Computed values

DFT (PBEsol) run on tetragonal MnPd (P4/mmm), (001) in-plane biaxial strain of +3% (remark: not the ground state; doubtful) finished: lattice parameter c = 3.216 Å [observed: unstrained MnPd (P4/mmm): a = 2.877, c = 3.585 Å (diffraction)]
r2SCAN+D3(BJ) run on triclinic C₁₀H₂₄Cu₂N₄O₈ (P1̄) (remark: not the ground state; doubtful: two programs disagree under rVV10) finished: lattice parameter c = 8.237 Å
HSE06+D3 run on hexagonal HgO, (101̄0) in-plane biaxial strain of +1.5% finished: lattice parameter c = 8.984 Å, D_calc = 10.23 g/cm³, ⟨dNN⟩ = 2.028 Å, smallest first-neighbour distance of mercury = 2.028 Å, first-shell Hg bond distance (max.) = 2.029 Å, out-of-plane strain ε⊥ for the (101̄0) orientation = -1.073 % [observed: unstrained HgO (P3121): a = 3.577, c = 8.681 Å (diffraction); unstrained HgO (trigonal, P3121): density = 11.14 g/cm³]
DFT (PBEsol) run on tetragonal Fe₅Pt₂PdNi₂ (P4/mmm), (100) in-plane biaxial strain of +1.2% finished: lattice parameter c = 18.21 Å, D_calc = 11.79 g/cm³, ⟨dNN⟩ = 2.542 Å, smallest first-neighbour distance of iron = 2.498 Å, first-shell Fe bond distance (max.) = 2.672 Å, out-of-plane strain ε⊥ for the (100) orientation = -0.731 %
HSE06 hybrid DFT run on trigonal BaTiAs₂O₈ (P3̄) (remark: doubtful: two programs disagree under PBEsol) finished: lattice parameter c = 7.706 Å
r2SCAN meta-GGA run on tetragonal TlInTe2 (I4/mcm), -2% biaxial strain in the (100) plane finished: lattice parameter c = 7.135 Å, D_calc = 7.149 g/cm³, ⟨dNN⟩ = 3.010 Å, smallest first-neighbour distance of tellurium = 2.824 Å, first-shell Te bond distance (max.) = 2.824 Å, out-of-plane strain ε⊥ for the (100) orientation = 1.817 % [observed: unstrained TlInTe2 (I4/mcm): c = 7.181 Å]
r2SCAN meta-GGA run on hexagonal Hf₆CrSn₂ (P6̄2m), (101̄0) in-plane biaxial strain of +2.4% finished: lattice parameter c = 3.571 Å, D_calc = 11.81 g/cm³, ⟨dNN⟩ = 2.796 Å, smallest first-neighbour distance of chromium = 2.571 Å, first-shell Cr bond distance (max.) = 2.638 Å, out-of-plane strain ε⊥ for the (101̄0) orientation = -2.749 %
HSE06 hybrid DFT run on K2ZnGeCl6 (R3), +1.5% biaxial strain in the (10-10) plane finished: lattice parameter c = 22.65 Å, D_calc = 2.058 g/cm³, ⟨dNN⟩ = 2.461 Å, smallest first-neighbour distance of zinc = 2.192 Å, first-shell Zn bond distance (max.) = 2.194 Å, out-of-plane strain ε⊥ for the (101̄0) orientation = -1.535 %
r2SCAN meta-GGA run on Ni3Sn (P63/mmc), +1.2% uniaxial strain along [1-100] finished: lattice parameter c = 4.195 Å, D_calc = 9.716 g/cm³, ⟨dNN⟩ = 2.535 Å, smallest first-neighbour distance of tin = 2.614 Å, first-shell Sn bond distance (max.) = 2.646 Å, mean strain normal to the load axis = -0.342 % [observed: unstrained Ni3Sn (LT, Mg3Cd type, P63/mmc): a = 5.293, c = 4.249 Å (powder, X-ray diffraction)]
r2SCAN+rVV10 run on Mo2STe3 (P-6m2), W substituting for Mo (site 1 of 3), 1 in 12 (remark: doubtful) finished: lattice parameter c = 27.54 Å
HSE06 hybrid DFT run on tetragonal PtS (P4₂/m), (100) in-plane biaxial strain of -1% finished: lattice parameter c = 6.527 Å, D_calc = 11.19 g/cm³, ⟨dNN⟩ = 2.310 Å, smallest first-neighbour distance of platinum = 2.298 Å, first-shell Pt bond distance (max.) = 2.342 Å, out-of-plane strain ε⊥ for the (100) orientation = 1.059 % [observed: unstrained PtS (P42/mmc): density = 10.04 g/cm³ (298 K)]
DFT (PBEsol) run on TiAu2 (I4/mmm) finished: lattice parameter c = 8.462 Å [observed: c = 8.514 Å]